DFT results

## BaSnO3 (R-3)
r2SCAN results
mean electron mass: 0.40 electron masses
observed: BaSnO3 (phase not stated): electron mass = 0.19 m_e (film, La-doped, extrapolated to conduction band minimum, IR spectroscopy and ellipsometry)

## Al3PdSr3Ge2 (P-62m, No. 189)
r2SCAN results
density: 4.764 g/cm³
mean distance to the nearest neighbour: 2.909 Å
lattice constant a: 7.223 Å
lattice constant c: 4.594 Å
mean distance from the Sr site to its 15 nearest neighbours: 3.433 Å

## B1 PbS
HISS results
volume: 26.3 Å³ per atom
observed: volume = 26.06 Å³/atom (250 K, diffraction)

## RbPu2F8 (C2/m)
r2SCAN results
energy of formation: -3.92 eV per atom

## NaInNpS4 (Imma)
r²SCAN+rVV10 results
field gradient Vzz (Na): -0.45 ×10²¹ V/m²
field gradient's asymmetry (Na): 0.05
quadrupole coupling size (Na): 1.13 MHz
highest NQR line (Na): 0.568 MHz
field gradient Vzz (In): 6.32 ×10²¹ V/m²
field gradient's asymmetry (In): 0.43

## GeAs2 (Pbam, No. 55)
r²SCAN+rVV10 results
electrons per atom (filled shells, Ge 4s): 1.4
band centre from the valence band top (filled shells, Ge 4s): -9.08 eV
electrons per atom (filled shells, Ge 4p): 2.5
electrons per atom (filled shells, As 4s): 1.7
band centre from the valence band top (filled shells, As 4s): -10.46 eV
electrons per atom (filled shells, As 4p): 3.3

## half-Heusler NiTiGe
r2SCAN results
rms displacement along one axis at 0 K (Ti): 0.039 Å
rms displacement along one axis at 0 K (Ni): 0.038 Å
rms displacement along one axis at 0 K (Ge): 0.036 Å

## Dy2S3 (Pnma)
r2SCAN results
highest phonon frequency: 350 cm-1
mean phonon frequency: 187 cm-1
Debye temperature of the mean phonon frequency: 358 K
widest phonon gap: 11 cm-1
zero point energy: 34.7 meV/atom
isochoric specific heat at 298 K: 0.274 J/(g K)
observed: Debye temperature = 370 K (α)